First-principles data

Formula, Symmetry, Case, experiment, Theory, Remark, Result
monoclinic In3P2As, C2/m, -, -, GGA-PBEsol, doubtful, electron band mass 0.04 m_e
Hg4BeSe5, I-4, -, -, r2SCAN+rVV10, -, EFG asymmetry parameter η at the Be site 0.00; absolute value of eQV_zz/h at the beryllium nucleus 0.024 MHz; frequency of the uppermost Be NQR line 0.012 MHz
hexagonal LaNi3Pd2, P6/mmm, -, -, r²SCAN, -, main component Vzz of the EFG tensor at La 10.4 ×10²¹ V/m²; EFG asymmetry parameter η at the La site 0.00; absolute value of eQV_zz/h at the lanthanum nucleus 51.7 MHz; frequency of the uppermost La NQR line 11.1 MHz; main component Vzz of the EFG tensor at Ni 0.91 ×10²¹ V/m²; EFG asymmetry parameter η at the Ni site 0.10
triclinic C6H3CsN2O6, P-1, -, -, r2SCAN+SOC, "The holes are so heavy that they may hop rather than move in bands, which the calculation assumes", undoped Seebeck coefficient at 900 K in the density-of-states scattering model -270 uV/K
triclinic CsTlCo2Cl8, P-1, -, -, r2SCAN+U+rVV10, -, shortest Co–Cl distance 2.18 angstrom; shortest Tl–Cl distance 3.14 angstrom; shortest Cs–Cl distance 3.52 angstrom
K2PS5, P-1, -, -, r2SCAN+rVV10, -, computed E_gap 2.3 eV
tetragonal Mg4Zn3O7, I4/mmm, -3% (001) biaxial strain, -, PET-OMat-S (machine-learned potential), -, "mean phonon thermal conductivity κph at a temperature of 300 K 8.421 W/(m·K); κ_lat ⊥ c at 300 K 10.70 W/(m·K); mean phonon thermal conductivity κph at 300 K, excluding phonon-isotope scattering 8.692 W/(m·K)"
tetragonal Mo2CoB2, P4/mbm, -, -, r²SCAN, -, mean Bader effective charge QB of Mo 0.84 e; mean Bader effective charge QB of Co -0.03 e; mean Bader effective charge QB of B -0.82 e
orthorhombic Cr2B, -, "ε_[100] = +4.5%, uniaxial", "unstrained Cr2B (Fddd): band gap 0 eV (a metal, no gap)", r²SCAN, -, computed E_gap 0.0 eV
tetragonal LaIrSi3, I4mm, -, -, r²SCAN, -, optical absorption per unit volume of a small spherical particle in water between 400 and 700 nm 13 μm²/μm³; optical absorption per unit volume of a small spherical particle in water between 700 and 1350 nm 4.7 μm²/μm³
tetragonal CoNiPdPt, I-4m2, -, -, r²SCAN, -, λ_dip (reflectance) 700 nm; reflectance at the dip 66 %
MnCoPt2Ni2, P2/m, "(001) surface, 12.7 Å film", -, PET-OMat-S (machine-learned potential), -, surface energy σ 1.4 J/m²
monoclinic PtP2S6, C2, conduction-band electrons, -, r2SCAN+SOC, "The undoped crystal's own electrons and holes change the coefficient by 10 μV/K or more up to 10¹⁸ per cm³ at 900 K, and the second set's often at heavier doping and lower temperature too. Those values hang on the gap, and on giving electrons and holes the same relaxation time. r2SCAN usually makes a gap too narrow. HSE06 gives these bands a gap of 1.85 eV", largest ratio of power factor to scattering time at 300 K 19 ×10¹⁰ W/(m K² s); largest ratio of power factor to scattering time at 600 K 32 ×10¹⁰ W/(m K² s); largest ratio of power factor to scattering time at 900 K 35 ×10¹⁰ W/(m K² s)
cubic NbCrMnGa, F-43m, -, -, r²SCAN, -, E_form -0.1 eV/atom
tetragonal Ti8CoAu3, P4/mmm, -, -, r2SCAN+SOC, -, anisotropy constant K -0.19 MJ/m³; magnetic anisotropy energy (MAE) -0.23 meV per magnetic atom
monoclinic VO2, C2/c, -, VO2 (P21/c): volume 9.84 Å³/atom (diffraction), r²SCAN, -, mean atomic volume 12 Å3/atom
orthorhombic Sc3Pd4In4, Immm, -, -, r²SCAN, -, number of electrons in occupied 3d states per Sc atom 1.7; occupied Sc 3d band center relative to the Fermi level -2.09 eV; number of electrons in occupied 4d states per Pd atom 9.3; occupied Pd 4d band center relative to the Fermi level -3.48 eV; number of electrons in occupied 5s states per In atom 1.2; occupied In 5s band center relative to the Fermi level -5.85 eV
BiMgInBr6, P-31c, -, -, r2SCAN+rVV10, -, in-plane (ab) hole effective mass 1.2 m_e; c-axis hole effective mass 0.56 m_e
cubic AmP, Fm-3m, -, -, r²SCAN, -, elastic stiffness C11 178 GPa; elastic stiffness C12 15.9 GPa; elastic stiffness C44 33.4 GPa
perovskite BaZrS3, Pnma, "substitutional lanthanum on the barium site, under the most favorable growth conditions for the defect", -, r2SCAN+rVV10 with HSE06 band edges, -, defect formation energy at the valence band maximum (q = +1) -1.81 eV; defect formation energy at the valence band maximum (q = 0) -0.01 eV
triclinic AgPd(IO3)3, P-1, -, -, LDA, -, E_form -0.5 eV/atom
monoclinic PrSbO4, P21/c, T = 600 K, -, r²SCAN, -, a-axis phonon thermal conductivity κph 1.4 W/(m·K); phonon thermal conductivity along b 2.3 W/(m·K); lattice thermal conductivity κl in the c direction 2.7 W/(m·K)
film of Fe(110) on Ta2O5(100), -, -, -, r2SCAN+rVV10, this method failed a lab check: a work of adhesion's change between two substrates, interfacial work of separation 1.71 J/m²; adhesion energy Wad (capped at twice the metal's surface energy) 1.71 J/m²; equilibrium contact angle 113 deg
BaPtZn3, Cmcm, -, -, r²SCAN, -, main component Vzz of the EFG tensor at Ba -6.17 ×10²¹ V/m²; EFG asymmetry parameter η at the Ba site 0.32; absolute value of eQV_zz/h at the barium nucleus 35.2 MHz; frequency of the uppermost Ba NQR line 17.9 MHz